Computed values

Formula; Symmetry; Case; Theory; Remark; Result; observed
Hf3NbSn2C2; P3m1; -; DFT-r2SCAN; -; "shear elastic modulus 88.4 GPa; elastic modulus (E) 223 GPa; ν 0.26; ρ 10.9 g/cc; incompressibility K 155 GPa; universal anisotropy index A^U 0.14"; -
MnNi4; Cmmm; -; DFT-r2SCAN; -; magnetic moment per atom 1.26 μB per atom; Ni0.8Mn0.2 (alloy): saturation moment per atom = 0.43 μB (96 K, at elevated temperature, not extrapolated to 0 K, magnetization)
alpha-quartz SiO2; P3221; C on Si's site next to interstitial O; DFT-HSE06; -; "binding energy of the complex (positive if bound) for E_F at midgap 1.16 eV; binding energy of the complex (positive if bound) for neutral pair from neutral constituents 1.16 eV"; -
AuAgCl6; R-3; biaxial ε_∥ = -1.5%, (0001) plane; CHGNet 0.3.0 (machine-learned potential); -; lowest optical phonon frequency at Γ (imaginary shown as negative) -92.93 cm^-1; -
Na5Ba2Te2; P4/nmm; -; DFT-r2SCAN; -; ΔE_f -0.88 eV atom⁻¹; -
VWSe2S2; P-6m2; -; r2SCAN+rVV10; -; "convex hull distance ΔE_hull 21 meV/atom; E_coh 5.01 eV atom⁻¹; ρ 6.58 g/cc; E_form (SOC) -0.853 eV atom⁻¹"; -
Pd3Au2Al4; C2/m; -; DFT-r2SCAN; -; "wavelength at the reflectance minimum 530 nm; dip reflectance 42 %"; -
ZrNbRuN3; P6322; -; MS-B86bl; -; DOS within ~0.4 eV of E_F 0.535 states/eV per atom; -
Ba2YRuO6; Fm-3m; -; DFT-r2SCAN; -; calculated VBM–CBM gap 0.94 eV; -
Li6C3Br2; P21/c; -; DFT-HSE06; -; ΔE_f -0.56 eV atom⁻¹; -
MnCu3; I4/mmm; -; DFT-r2SCAN; -; maximum sphere-projected spin moment 3.91 μ_B; -
amorphous niobium titanium aluminum silicon oxide (Ti/(Nb+Ti+Al+Si) = 0.2, Al/(Nb+Ti+Al+Si) = 0.11, Si/(Nb+Ti+Al+Si) = 0.07); -; -; r2SCAN+rVV10; a learned potential made the glass; "harmonic specific heat at 100 K 0.209 J/g·K; harmonic specific heat at 150 K 0.324 J/g·K; harmonic specific heat at 200 K 0.416 J/g·K; harmonic specific heat at 250 K 0.486 J/g·K; harmonic specific heat at 300 K 0.539 J/g·K; harmonic specific heat at 400 K 0.610 J/g·K"; -
K2Rh3S4; Fmmm; -; DFT-r2SCAN; -; "⟨q_Bader⟩(K) 0.83 e; ⟨q_Bader⟩(Rh) 0.30 e; ⟨q_Bader⟩(S) -0.64 e"; -
Nd2CuO4; Cmce; -; DFT-r2SCAN; -; "electron DOS mass m_de 4.1 m0; effective conduction band density of states (300 K) 2.1e+20 cm^-3; energy distance to the next-lowest conduction band with the same spin orientation 2.75 eV; effective mass (holes) 1.4 m0; m*_DOS,h 4.8 m0; effective valence band density of states (300 K) 2.7e+20 cm^-3"; -
Ti6InSb; Pm-3; -; DFT-r2SCAN; -; magnetic moment per atom 0.87 μB per atom; -
C18H10F2N2O4; P21/c; -; r2SCAN+rVV10; -; calculated VBM–CBM gap 1.09 eV; -
MgCoGa3; Pnma; -; DFT-r2SCAN; -; "ε′(633 nm) 2.2; imaginary relative permittivity (2nk) at 633 nm 21"; -
TiRhIrCu; Pmmm; -; DFT-r2SCAN; -; "imaginary dielectric function ε_2 (interband only) at 0.5 eV 43; imaginary dielectric function ε_2 (interband only) at 0.75 eV 32; imaginary dielectric function ε_2 (interband only) at 1 eV 27; imaginary dielectric function ε_2 (interband only) at 1.25 eV 33; imaginary dielectric function ε_2 (interband only) at 1.5 eV 36; imaginary dielectric function ε_2 (interband only) at 2 eV 47"; -
K3Pr2ErTe6; C2/m; -; DFT-HSE06; 4f levels left out; calculated VBM–CBM gap 1.89 eV; -
SiSe2; P63/mmc; -; RPA@r2SCAN; doubtful: it includes the strain energy of another functional's geometry; ΔE_f 0.07 eV atom⁻¹; SiSe2 (Ibam): formation enthalpy = -0.61 eV/atom (298 K, thermochemical tables)
BaSrMnS3; Cmcm; -; r2SCAN+rVV10; -; "convex hull distance ΔE_hull 59 meV/atom; E_coh 4.80 eV atom⁻¹; ρ 3.90 g/cc"; -
LiBa2Pd4Bi3; P-4m2; -; r2SCAN+rVV10; -; "imaginary dielectric function ε_2 (interband only) at 3 eV 7.6; imaginary dielectric function ε_2 (interband only) at 5 eV 5.5"; -
Fe4CoNi7; P-1; -; r2SCAN with spin–orbit coupling; -; "magnetic anisotropy energy density 0.39 MJ/m³; magnetic anisotropy energy (MAE) 0.027 meV per magnetic atom; magnetocrystalline anisotropy field μ₀H_A 0.60 T; magnetic hardness parameter κ 0.43; upper limit of the energy product 496 kJ/m³; spin part of the magnetisation 1.64 T"; -
chlorargyrite (AgCl); -; -; DFT-HSE06; -; calculated minimum direct band gap 4.53 eV; smallest direct gap = 5.1 eV (roughly, at an unstated temperature, from the absorption edge)